| compound | symmetry | functional | result | experimental value |
|---|---|---|---|---|
| Cu3Al | Pmmn | r2SCAN | mean linear CTE at 300 K 14.4 10⁻⁶/K; average linear thermal expansion coefficient between 300 and 1000 K 15.2 10⁻⁶/K; full-QHA average linear expansion coefficient α at 300 K 15.6 10⁻⁶/K; electronic thermal expansion coefficient αel 0.1 10⁻⁶/K; Gruneisen constant at 300 K 1.99; thermal pressure coefficient at 300 K 6.4 MPa/K | - |
| ordered Hg0.5Cd0.5Te | P-4m2 | r2SCAN+rVV10 | mean linear CTE at 300 K 3.9 10⁻⁶/K; average linear thermal expansion coefficient between 300 and 1000 K 4.2 10⁻⁶/K; full-QHA average linear expansion coefficient α at 300 K 4.1 10⁻⁶/K; Gruneisen constant at 300 K 0.43; thermal pressure coefficient at 300 K 0.50 MPa/K; zero-point volume expansion 0.26 % of volume | - |
| Ir2Si | Pnma | r2SCAN | mean linear CTE at 300 K 7.0 10⁻⁶/K; average linear thermal expansion coefficient between 300 and 1000 K 7.5 10⁻⁶/K; full-QHA average linear expansion coefficient α at 300 K 7.3 10⁻⁶/K; electronic thermal expansion coefficient αel 0.1 10⁻⁶/K; Gruneisen constant at 300 K 2.18; thermal pressure coefficient at 300 K 6.2 MPa/K | linear thermal expansion coefficient 9.37 10⁻⁶/K (powder, 298 to 1373 K, high-temperature X-ray diffraction) |